First-principles data

r²SCAN with hybrid band edges predicts that GaN with an amorphous AlNbO4 overlayer (remark: a learned potential made the glass) has a valence band offset (barrier for holes) of 1.42 eV.

r²SCAN+U predicts that Ag2Ni2RhO6 in C2/m has a Vzz(Rh) of 4.14 ×10²¹ V/m² and an asymmetry parameter of the electric field gradient at Rh of 0.75.

r2SCAN meta-GGA predicts that the vacancy–Na complex (V_{Te}–Na_{Cd}) in CdTe has a binding energy (energy released on pairing) for (Na_{Cd}–V_{Te})^• from Na_{Cd}′ + V_{Te}^•• of 0.88 eV and a binding energy (energy released on pairing) for (Na_{Cd}–V_{Te})′ from Na_{Cd}′ + V_{Te}^× of 0.60 eV.

r2SCAN meta-GGA gives SnIn8Mg2 in P4/mmm, No. 123 an unscreened Drude plasma frequency ħω_p of 7.24 eV, a smallest eigenvalue of the unscreened plasma frequency tensor of 6.97 eV, a ħω of the lowest plasmon of 11.42 eV, a plasmonic FOM (−Re ε/Im ε) at 633 nm of 1.8, a solar absorptivity of the opaque material of 13 % and a luminous transmittance of a 10 nm thick film of 14 %.

PET-OMat-S (machine-learned potential) gives AgPtW in P4/nmm, No. 129 ((001) biaxial strain, ε∥ = +2.4%, ε⊥ = 0) a strain energy Es of 22.97 meV per atom and a ⟨σ∥⟩ (tension positive) of 8.792 GPa.

r²SCAN+SOC predicts that SnCdAg2Se2S2 in Fmm2, No. 42 (remark: The undoped crystal's own electrons and holes change the coefficient by 10 μV/K or more up to 10¹⁹ per cm³ at 600 K and up to 10²⁰ at 900 K, and the second set's often at heavier doping and lower temperature too. Those values, of which some even have their sign reversed, hang on the gap, and on giving electrons and holes the same relaxation time. r2SCAN usually makes a gap too narrow. HSE06 gives these bands a gap of 0.91 eV) has a thermoelectric power of the undoped crystal at 300 K of -361 uV/K, a thermoelectric power of the undoped crystal at 600 K of -191 uV/K and a thermoelectric power of the undoped crystal at 900 K of -131 uV/K.

r²SCAN+rVV10 predicts that NpU2K2S6 in C2/m, No. 12 has a 3p-projected electron count per K site in the occupied bands of 6.0, an occupied K 3p band center relative to the Fermi level of -14.77 eV, a 6d-projected electron count per U site in the occupied bands of 2.2, a 5f-projected electron count per U site in the occupied bands of 3.0, an occupied U 5f band center relative to the Fermi level of -0.82 eV and a 6d-projected electron count per Np site in the occupied bands of 1.9.

DFT (PBEsol) predicts that Ag2Co2Ba4CN in I4/mmm, No. 139 (remark: doubtful: the cell and its end members may not have kept one structure) has an enthalpy of mixing ΔH_mix from the P4/mmm end members Ba2CoAgN and Ba2CoAgC of -11.81 meV per atom.

r²SCAN+U gives FeMg2SbO6 in R3, No. 146 an average frequency weighted by the Mg partial VDOS of 334 1/cm, an average frequency weighted by the Fe partial VDOS of 247 1/cm, an average frequency weighted by the Sb partial VDOS of 242 1/cm and an average frequency weighted by the O partial VDOS of 461 1/cm.

r²SCAN+rVV10 predicts that MnCa5Se6 in C2/m, No. 12 has a bulk modulus of 56 GPa.

HSE06 hybrid DFT predicts that a neutral Cs vacancy in CsLa2CuSe4 in Cmcm (32-atom cell, from the pure elements) (remark: doubtful: it includes the strain energy of another functional's geometry) has a formation enthalpy of 3.66 eV.

r²SCAN+rVV10 predicts that GaPO3ClF in P3, No. 143 has a volume per atom of 18.9 Å³ per atom.

r²SCAN with HSE06 band edges gives a Ca monovacancy in sphene (TiCaSiO5) in C2/c, No. 15 a transition level (+/−) above Ev of 1.21 eV, a transition level (+/−) below Ec of 3.48 eV, a double acceptor level (−/2−) above Ev of 1.26 eV and a double acceptor level (−/2−) below Ec of 3.43 eV.

DFT (PBEsol) predicts that GaBP2 in R3m, No. 160 has a lowest optical phonon frequency at Γ (imaginary shown as negative) of 122.9 1/cm.

DFT (PBEsol) gives MgCd4S3Se2 in R3m a volume per atom of 25.7 Å³ per atom.

r2SCAN meta-GGA predicts that Ti3NbC4 in Pm-3m has a shear modulus μ of 209 GPa and a Young's modulus of 501 GPa. As measured, Ti0.75Nb0.25C (alloy, Fm-3m) has a Young's modulus of 497 GPa (nanoindentation).

DFT (PBEsol) predicts that Zn6Se2Te3S in C2, No. 5 has a ⟨dNN⟩ (Zn site, 6-fold coordination) of 2.747 angstrom.

DFT (PBEsol) gives VZrCN in R3m a lowest optical phonon frequency at Γ (imaginary shown as negative) of 167.8 1/cm.

r2SCAN meta-GGA predicts that Ga8FeDy2 in P4/mmm, No. 123 has a shortest Fe–Ga distance of 2.48 angstrom, a shortest Ga–Ga distance of 2.60 angstrom and a shortest Dy–Ga distance of 2.98 angstrom.

r2SCAN meta-GGA gives GaSrF5 in P212121, No. 19 a DOS effective mass md* of the conduction band of 0.57 m₀, a conduction band effective density of states Nc at 300 K of 1.1e+19 cm^-3, an energy separation to the next conduction band of 0.54 eV, a hole effective mass of 8.0 m₀, a hole DOS mass mdh of 9.7 m₀ and a VB effective density of states at 300 K of 7.5e+20 cm^-3.

r2SCAN meta-GGA gives CsKNi(CN)4 in C2/c an avg. on-site spring constant k of Cs of 22 N/m, an avg. on-site spring constant k of K of 31 N/m, an avg. on-site spring constant k of Ni of 403 N/m, an avg. on-site spring constant k of C of 718 N/m and an avg. on-site spring constant k of N of 611 N/m.

r2SCAN meta-GGA gives Cr4CuGeS8 in F-43m, No. 216 a formation energy of -0.87 eV per atom.

r2SCAN meta-GGA predicts that a neutral Al vacancy in Nb5AlSb2 in I4/mcm (Al-rich) has a formation enthalpy of 3.57 eV.

DFT (PBEsol) predicts that Mg4Cd2S5O in Cm, No. 8 has a volume per atom of 21.2 Å³ per atom.

r2SCAN meta-GGA predicts that ordered SnAs0.2P0.8 in Immm, No. 71 has a 5s-projected electron count per Sn site in the occupied bands of 1.5, an occupied Sn 5s band center relative to the Fermi level of -6.96 eV, a 5p-projected electron count per Sn site in the occupied bands of 2.1, a 4s-projected electron count per As site in the occupied bands of 1.7, an occupied As 4s band center relative to the Fermi level of -10.98 eV and a 4p-projected electron count per As site in the occupied bands of 3.6.

r2SCAN meta-GGA gives Rh2NiY3 in P4/mmm, No. 123 a C11 of 154 GPa, a C12 of 83.7 GPa, a C13 of 79.0 GPa, a C33 of 162 GPa, a C44 of 37.2 GPa and a C66 of 34.6 GPa.

vdW-DF gives Sr3FeNb2O9 in P-3m1 (remark: doubtful: it includes the strain energy of another functional's geometry) a formation energy of -3.04 eV per atom.

r2SCAN meta-GGA predicts that InAuPtRh in F-43m, No. 216 has a shortest Pt–Au distance of 2.78 angstrom, a shortest Rh–Au distance of 2.78 angstrom and a shortest Rh–In distance of 2.78 angstrom.

r²SCAN+rVV10 gives PbS in Pnma a hole effective mass along the b axis of 0.27 m₀, a m*h,∥c of 0.29 m₀ and a hole eff. mass (a direction) of 1.4 m₀. In experiments on PbS (Fm-3m), the hole mass is 0.1 m_e. In experiments on PbS (halite, Fm-3m), the hole mass is 0.1 m_e (density-of-states).

r2SCAN meta-GGA predicts that CdNa2O2 in P21/c, No. 14 has a ΔE_hull of 37 meV per atom, a cohesion energy of 3.09 eV per atom and a mass density of 4.17 g/cm³.

r2SCAN meta-GGA gives HT-TiTbGe a worst-axis ρ0λ of 55.7 ×10⁻¹⁶ Ω m² and a spin polarisation of the current of 57 %.

SevenNet-l3i5 (machine-learned potential) gives Sn2AgPdCa in C2, No. 5 a formation energy of -0.49 eV per atom.